DFT results

NiIr2Zn3 in #65; r2SCAN meta-GGA; Ni 3d orbital occupancy per atom: 9.0; DOS-weighted average of E − EF over occupied Ni 3d states: -1.32 eV; Ir 5d orbital occupancy per atom: 8.5; DOS-weighted average of E − EF over occupied Ir 5d states: -2.42 eV; Zn 3d orbital occupancy per atom: 10; DOS-weighted average of E − EF over occupied Zn 3d states: -6.96 eV
hexagonal Ho(OH)3; r2SCAN meta-GGA; wavenumber shift per unit pressure of the highest-lying mode: 2.1 cm-1/GPa; Grüneisen parameter of the highest-frequency mode: 0.05; lowest Grüneisen parameter among modes from 50 cm-1 upward: -10.2; bulk modulus B: 85 GPa
VN on AlGaSb2(001); r²SCAN with HSE06 band edges (remark: this method failed a lab check: a barrier's change between two contacts on one III–V crystal; this method failed a lab check: a barrier's change between two nitrides or other such compounds on Si or Ge); Schottky barrier height for electrons: 0.56 eV; Schottky barrier height for holes: 0.29 eV
BaMoSbO6 in #149, at 600 kelvin; r²SCAN+U; a-axis lattice thermal conductivity of a single 100 nm grain: 2.1 W/mK; single-grain lattice thermal conductivity κl (b axis, 100 nm grain): 2.1 W/mK; c-axis lattice thermal conductivity of a single 100 nm grain: 0.93 W/mK
AgAu2Sn2 in Immm; r2SCAN meta-GGA; average partial charge on silver by Bader partitioning: 0.03 e; average partial charge on gold by Bader partitioning: -0.72 e; average partial charge on tin by Bader partitioning: 0.70 e
Zr6Ru5Pt in #71; r2SCAN meta-GGA; DOS(EF) (with SOC): 0.61 per eV per atom; cohesive energy including spin-orbit coupling: 6.49 eV per atom
InGa3As4 in I-42m; HSE06 hybrid DFT; calculated energy gap: 1.08 eV [expt.: In0.25Ga0.75As (alloy, F-43m): band gap = 1.18 eV (film, strained on GaAs, optical measurement)]
SnZnSSe in #156; GW (G0W0@PBEsol); calculated smallest valence-to-conduction band gap at the same k-point: 1.651 eV
C19H12N2O2 in C2221; HSE06 hybrid DFT; calculated minimum vertical gap between the valence and conduction bands: 3.62 eV; bandgap calculated with spin–orbit coupling (SOC): 3.62 eV
Cu2UO2(PO4)2 in #12; r²SCAN shifted to the HSE06 gap; refractive index at 589 nm for light polarized at 14° to a: 1.76; refractive index at 589 nm for light polarized along b: 1.85; principal refractive index at 589 nm (axis inclined 31° to c): 1.88
AlPSe in #11; r²SCAN+rVV10; in-plane electron effective mass: 0.22 m_0; electron DOS effective mass: 1.0 m_0; effective conduction band density of states (300 K): 2.6e+19 cm^-3; splitting between the lowest and second-lowest conduction bands: 1.30 eV; hole effective mass mh*: 1.1 m_0; effective hole mass in the layer plane: 0.87 m_0
Al4PAs3 in Amm2; PET-OMAD-S+D3(BJ) (machine-learned potential); Hill-averaged shear modulus GH: 37.16 GPa; VRH Young's modulus: 96.04 GPa; Poisson's ratio νH in the Hill approximation: 0.292; hardness (Vickers, empirical estimate): 5.611 GPa; longitudinal acoustic velocity (polycrystalline average): 6.025 km/s; isotropic aggregate VS: 3.264 km/s
CsAsSe2 in #61, As-site Ni; r²SCAN+rVV10 with HSE06 band edges; zero-phonon line for electron capture in charge state 0: 1.47 eV; Franck–Condon shift for electron capture at charge 0: 0.33 eV; mean energy of the phonons coupled to electron capture by a center of charge 0: 15 meV; HR factor S, lower limit (e⁻ capture, charge state 0): 21.5; configuration-coordinate crossing-point barrier for electron capture by the 0 charge state: 0.99 eV; PL peak position for radiative electron capture by the 0 charge state: 1.14 eV
V2W2Mo3 in #12; r2SCAN meta-GGA; incompressibility: 265 GPa
amorphous Zr0.72Ta0.21Lu0.07O2.07; r²SCAN+rVV10 (remark: a learned potential made the glass; this method failed its lab check; its conductivities tend to be low); Allen–Feldman thermal conductivity κAF at T = 600 K: 1.07 W/mK
Ca2PbCl6 in #12; rVV10; hole conductivity effective mass (directional harmonic mean): 1.833 m_0; Hill-averaged shear modulus GH: 9.30 GPa; VRH Young's modulus: 25.19 GPa; Poisson's ratio νH in the Hill approximation: 0.354
Ca3Au2Mg2Sb4 in #164; SG4; atomic volume: 26.1 Å^3/atom
InAl2As3 in #9; r²SCAN + spin-orbit coupling; intrinsic conductivity normalised by the scattering time τ along the axis of highest σ at 900 K: 0.00025 ×10¹⁸ per Ω m s; undoped electrical conductivity over relaxation time along the second principal axis at 900 K: 0.00023 ×10¹⁸ per Ω m s; lowest principal conductivity over scattering time at 900 K without doping: 0.00021 ×10¹⁸ per Ω m s
Ge5Te4Se in #139; r²SCAN+rVV10; incompressibility: 54 GPa [expt.: Ge5Te4Se (alloy, R3m): bulk modulus = 45 GPa (synchrotron powder XRD in a diamond anvil cell)]
Mg2Mo3O8 in P63mc, Li on Mg's site, site 2b at 1/3 2/3 0, in the growth that favours it most; r²SCAN with HSE06 band edges; formation energy for EF in the middle of the band gap: 0.57 eV
Cd2Si2AsP3 in #5, Cd vacancy; r²SCAN with HSE06 band edges; (−/2−) double acceptor level above the valence band: 0.36 eV; (−/2−) double acceptor level below the conduction band: 1.54 eV
Ca3MgO4 in Cmmm, -1.6% uniaxial strain along [001]; r²SCAN+D3(BJ); minimum optical phonon frequency ω_min at the Γ point (imaginary modes negative): 164.1 cm-1; one-third of the trace of the high-frequency dielectric tensor: 3.483; orientationally averaged refractive index in the long-wavelength limit: 1.866
tetragonal Ru2Sn3 (001) surface, half a layer of Ru termination above 2 Sn; r2SCAN meta-GGA; change in distance of the outermost Ru atoms from the slab midplane on relaxation: -0.37 Å
CuAlSeS in P-4; PET-MAD-S 1.6 (machine-learned potential); Hill-averaged shear modulus GH: 31.25 GPa; VRH Young's modulus: 82.17 GPa; C11: 98.43 GPa; C12: 60.60 GPa; C13: 61.73 GPa; C33: 100.3 GPa